With r²SCAN+U+rVV10, we obtain for Br6CsErMn (P312, no. 149) an atomic volume of 38 Å³ per atom.

Calculations on Co2Ge2ScZn (P-3m1, no. 164) with r²SCAN yield an average partial charge on scandium by Bader partitioning of 1.58 e, an average partial charge on cobalt by Bader partitioning of -0.31 e, an average partial charge on zinc by Bader partitioning of 0.31 e and an average partial charge on germanium by Bader partitioning of -0.64 e.

With r²SCAN+rVV10, we obtain for Tl4AgSn3Br12 (Im-3m) a computed bandgap energy of 0.0 eV.

Calculations on Bi2MnO6 (P-31m, no. 162) with r²SCAN+SOC yield a density of states within about 0.2 eV of the Fermi energy of 0.329 states/eV per atom, a maximum local spin moment of 2.945 Bohr magnetons and a highest atom-resolved orbital moment m_L in absolute value of 0.019 Bohr magnetons.

Calculations on Cl6CsK3Tl2 (C2/m, no. 12) with r²SCAN+rVV10 yield a cesium electric field gradient (V_zz) of -3.88 ×10²¹ V/m², a Cs quadrupolar asymmetry parameter η_Q of 0.87, a Cs NQCC (absolute value) of 0.322 MHz, a Cs NQR frequency ν_NQR (highest line) of 0.063 MHz, a thallium electric field gradient (V_zz) of -2.18 ×10²¹ V/m² and a Tl quadrupolar asymmetry parameter η_Q of 0.18.

With r²SCAN, we obtain for K3O9Pu2Sc (P-3m1, no. 164) a nearest-neighbour Pu–O distance of 2.01 Å, a nearest-neighbour Sc–O distance of 2.12 Å and a nearest-neighbour K–O distance of 2.92 Å.

With PBEsol, we obtain for Ni2SbTe (P-6m2, no. 187) a bulk modulus B of 123 GPa.

Calculations on LaRuRhP2 (I-4m2) with r²SCAN yield an average partial charge on lanthanum by Bader partitioning of 1.57 e, an average partial charge on ruthenium by Bader partitioning of -0.12 e, an average partial charge on rhodium by Bader partitioning of -0.32 e and an average partial charge on phosphorus by Bader partitioning of -0.57 e.

With HSE06, we obtain for N replacing O neighboring N replacing O (NO–NO) in A-La2O3 (remark: the host may rearrange around N_O–N_O(+8); N_O–N_O(+8) may not be converged; the host may rearrange around N_O(+7); N_O(+7) may not be converged; a level of N_O–N_O may be missing) an association energy (> 0 is attractive) for Fermi level at the host's own trapped hole's level of -3.67 eV.

With r²SCAN+rVV10, we obtain for K2PbCdI6 (R3) a heat of formation of -1.1 eV atom⁻¹.

Calculations on Hf3MnZr2 (Cmmm, no. 65) with r²SCAN yield an ω_p of 3.24 eV, a Fermi velocity v_F (rms) of 3.93 ×10⁵ m/s, a figure of merit ρ_0λ of 19.7 ×10⁻¹⁶ Ω m², a minimum plasma energy ħω_p of 2.62 eV, a largest principal plasma frequency of 3.83 eV and a ρλ product along the best axis of 14.9 ×10⁻¹⁶ Ω m².

With r²SCAN, we obtain for Ir5Ru3 (Pmm2, no. 25) a wavelength of the dip in reflectivity of 630 nm and a dip reflectance of 65 %.

Calculations on Cs2PtF5 (P4/mmm) with r²SCAN yield a convex hull distance ΔE_hull of 68 meV/atom, a cohesive energy of 3.75 eV atom⁻¹ and a mass density of 5.17 g cm⁻³.

With r²SCAN, we obtain for the AlLaSi2(0001) surface (P-3m1, no. 164) (top layer Al, then Si) an average surface stress (f_xx + f_yy)/2 (positive in tension) of 0.3 N/m.

With HSE06, we obtain for Li4TlBr5 (P3m1) a computed smallest direct band-gap energy E_g,dir of 3.45 eV, a computed band gap with SOC of 2.97 eV and a computed E_g^dir (with SOC) of 3.16 eV.

Calculations on n-type conduction in beta-Ga2Se3 with HSE06 with spin–orbit coupling yield a 900 K Seebeck coefficient when doped to 1e+18 carriers per cubic centimeter of -462 μV/K, a 900 K Seebeck coefficient when doped to 1e+19 carriers per cubic centimeter of -276 μV/K and a 900 K Seebeck coefficient when doped to 1e+20 carriers per cubic centimeter of -158 μV/K.

Calculations on a Se antisite on the As site (SeAs) in As4CdGa4Se (R3m, no. 160) (lattice site 3a (0 0 0.05), growth environment most favourable for its incorporation) with r²SCAN with HSE06 band edges yield a formation energy (charge +1, Fermi level at VBM) of -0.58 eV and a formation energy (charge 0, Fermi level at VBM) of 0.53 eV.

With r²SCAN, we obtain for CaRhPdSn2 (P4/nmm) a density of electronic states at ε_F of 0.36 per eV per atom.

Calculations on the GaSnSr(0001) surface (P6_3/mmc, no. 194) (top layer a half-occupied layer of Sr, then Sn) with r²SCAN yield a surface formation energy of 0.8 J/m2.

With r²SCAN+rVV10, we obtain for P-3m1 PtSe2(0001) on R-3m Sb2Te3(0001) (remark: this method failed a lab check: work of separation) a work of separation of 0.27 J/m2.

With rVV10, we obtain for C6H12N2O8 (P-1, no. 2) (pressurized to 4 GPa) an atomic volume of 8 Å³ per atom. Measurements on C6H12N2O8 (P-1) at ambient pressure find a volume of 8.99 Å³/atom (120 K, diffraction).

Calculations on Hf2PdTc (Fm-3m, no. 225) with r²SCAN+rVV10 yield a mass density of 13.42 g cm⁻³, an energy relative to competing phases of 68 meV/atom, a cohesive energy of 6.75 eV atom⁻¹ and a N(E_F) of 0.70 per eV per atom.

With AFQMC on the volume (with the RPA's size correction), we obtain for MgP4Si2Zn (I-4, no. 82) a bulk modulus from auxiliary-field quantum Monte Carlo of 83.6 GPa, a V_0 (AFQMC) of 19.86 Å³ per atom and an AFQMC volume correction of -0.2 %.

With r²SCAN, we obtain for Al4S7Sn (Pmn2_1, no. 31) a r.m.s. amplitude of vibration of aluminum parallel to the a axis at 298 K of 0.104 Å, a square root of the b-axis mean-square displacement of Al at 298 K of 0.110 Å, a root mean square atomic displacement (Al, ∥ c, 298 K) of 0.103 Å, a r.m.s. amplitude of vibration of tin parallel to the a axis at 298 K of 0.131 Å, a square root of the b-axis mean-square displacement of Sn at 298 K of 0.136 Å and a root mean square atomic displacement (Sn, ∥ c, 298 K) of 0.145 Å.

With r²SCAN, we obtain for SrLa2ZrO6 (R3) a heat of formation of -3.6 eV atom⁻¹.

Calculations on AsLa6Te5 (C2/m, no. 12) with r²SCAN+rVV10 yield a density of electronic states at ε_F of 0.55 per eV per atom.

Calculations on FeTi2Zr (P4/mmm, no. 123) with r²SCAN yield an optical reflectivity R at 450 nm of 54 %, an optical reflectivity R at 550 nm of 57 %, an optical reflectivity R at 633 nm of 57 % and an optical reflectivity R at 650 nm of 58 %.

With r²SCAN, we obtain for CaAu6Si2 (P4/mmm) an ω_p of 5.39 eV, a Fermi velocity v_F (rms) of 8.40 ×10⁵ m/s, a figure of merit ρ_0λ of 15.2 ×10⁻¹⁶ Ω m², a minimum plasma energy ħω_p of 4.12 eV, a largest principal plasma frequency of 5.93 eV and a ρλ product along the best axis of 13.0 ×10⁻¹⁶ Ω m².

With r²SCAN, we obtain for the (130) surface of Cr3GeC (Cmcm) (ending in Ge over 3 Cr) an out-of-plane displacement of outer germanium atoms (positive away from the slab centre) of 0.01 Å.

With r²SCAN+U, we obtain for Ni2O7Sn2Sr (I4/mmm, no. 139) a magnitude of the Ni spin magnetic moment with spin-orbit coupling of 1.67 Bohr magnetons.

Calculations on C24H20N2O10 (P1) with r²SCAN+rVV10 yield a conduction-band effective mass of 4.80 mₑ.

Calculations on Cl2Cu4La5O4P4 (I4/mmm, no. 139) with r²SCAN yield a bulk modulus B of 86 GPa.